DFT results

Cd2PbS2Se (space group P1) (same cell size and shape as Cd2HgS2Se) was studied in PBEsol0, where its calculated direct band gap equals 2.270 eV.
Cs2UO4 (100) (space group I4/mmm) (slab thickness = 8.7 Å) was studied in HSE06 hybrid DFT, where its calculated direct band gap equals 3.446 eV.
Sc3In3Ga2N8 (space group P2/m) (-1.2% isotropic strain within the (010) plane) was studied in DD-r²SCANH, where its calculated direct band gap equals 2.854 eV.
Ca3Ti2O7 (space group Cmc21) (+0.75% biaxial strain in the (001) plane) was studied in DFT (PBEsol), where its calculated direct band gap equals 2.550 eV. Experiment gives unstrained Ca3Ti2O7 (Cmc21) a band gap of 3.94 eV (single crystal, 300 K, optical absorption).
SiO2 (space group P1) was studied in DFT (PBEsol), where its calculated direct band gap equals 5.758 eV. When SiO2 (P42/mnm) is measured, the optical gap is 8.75 eV (single crystal, 290 K, optical absorption threshold).
Within HSE06 hybrid DFT, CaMg2N2 (space group P-3m1) (uniaxial [0001] strain of -1.5%) is found to have a calculated direct band gap of 3.334 eV. Measurements on unstrained CaMg2N2 (P-3m1) find a band gap of 3.25 eV (powder, optical reflectance).
Li2SnO3 (100) (space group Cmc21) (slab thickness = 15.1 Å) was studied in optB88-vdW, where its calculated direct band gap equals 2.482 eV.
Cs2KInH4 (space group Cm) was studied in M08-SO, where its calculated direct band gap equals 3.521 eV.
Within HSE06 hybrid DFT, Cs2Rb3LiF6 (space group C2) is found to have a calculated direct band gap of 6.772 eV.
Within r²SCAN+D4, SO2 (space group Pmc21) is found to have a calculated direct band gap of 5.199 eV.
The (100) surface of BaAg2SiS2Te2 (space group C2) (10.7 Å film) was studied in HSE12s, where its calculated direct band gap equals 2.270 eV.
ZnSiN2 (space group R-3m) was studied in DSH, where its calculated direct band gap equals 4.694 eV.
AgNCO (space group P21/m) (at 1.5 GPa) was studied in evGW@r²SCAN, where its calculated direct band gap equals 5.957 eV.
Cs2LiBiCl6 (space group Fm-3m) (same cell size and shape as Cs2LiYCl6) was studied in HSE06@PBE, where its calculated direct band gap equals 4.922 eV.
CdBH5 (space group C2/c) (-0.5% isotropic strain within the (001) plane) was studied in WC, where its calculated direct band gap equals 2.270 eV.
Within rSCAN, BFCl2 (space group Cmcm) is found to have a calculated direct band gap of 6.082 eV.
Hg2CdSeTe2 (space group P3m1) (same cell size and shape as Hg2ZnSeTe2) was studied in PBE0, where its calculated direct band gap equals 0.838 eV.
Zn2SnGeN4 (space group I-4) was studied in B3LYP, where its calculated direct band gap equals 2.272 eV, its Hill-averaged shear modulus G_H equals 86.98 GPa, its polycrystalline Young's modulus (Hill) equals 219.6 GPa, its elastic stiffness c11 equals 221.0 GPa, its elastic stiffness c12 equals 114.3 GPa and its elastic stiffness c13 equals 121.5 GPa.
Al4PAs2Sb (space group P-42m) was studied in HISS, where its calculated direct band gap equals 1.545 eV.
Within r2SCAN meta-GGA, CsAlTe2 (100) (space group I4/mcm) (slab thickness = 9.0 Å) is found to have a calculated direct band gap of 2.840 eV.
sphalerite (ZnS) ([110] axis strained by +3%, remaining dimensions unchanged) was studied in DFT (PBEsol), where its calculated direct band gap equals 1.887 eV. When unstrained ZnS (zinc blende, F-43m) is measured, the band gap is 3.7 eV.
Within BEEF-vdW, SnHfSSe3 (space group P3m1) is found to have a calculated direct band gap of 1.064 eV.
Within HSE06 hybrid DFT, Ta4Os2NiPdSn4 (space group I-4) (+1.5% biaxial strain in the (001) plane) is found to have a calculated direct band gap of 1.251 eV, a total energy per atom referenced to zero strain of 7.578 meV per atom and an avg. in-plane stress (+ = tension) of 4.152 GPa.
Rb2Na3Br5 (space group C2/m) ([001] axis strained by +1%, remaining dimensions unchanged) was studied in HSE06 hybrid DFT, where its calculated direct band gap equals 5.173 eV.
RbScO2 (space group P63/mmc) was studied in r2SCAN meta-GGA, where its calculated direct band gap equals 4.439 eV.
Al2PSb (space group P-4m2) (+2% isotropic strain within the (110) plane) was studied in B3LYP, where its calculated direct band gap equals 1.811 eV.
Within r2SCAN meta-GGA, Hg6ZnCd5Se4Te8 (space group Fmm2) (remark: doubtful: the gap is so narrow that the bands may be crossed or inverted) is found to have a calculated direct band gap of 0.099 eV.
Cs3H2F (space group Immm) was studied in r2SCAN meta-GGA, where its calculated direct band gap equals 3.189 eV.
AlGa4As5 (space group R3m) was studied in DD-PBE0+SOC, where its calculated direct band gap equals 1.040 eV. In the lab, Al0.2Ga0.8As (alloy, F-43m) shows a band gap of 1.76 eV (film, low temperature, -400 mV bias, photocurrent onset).
Within r2SCAN meta-GGA, NaAuO2 (space group Cmcm) is found to have a calculated direct band gap of 1.983 eV.
Within N12, RbPbBi (space group P63mc) is found to have a calculated direct band gap of 0.409 eV.
Ba4SiGeTe4Se4 (space group Pm) was studied in DD-RSH-CAM, where its calculated direct band gap equals 2.165 eV.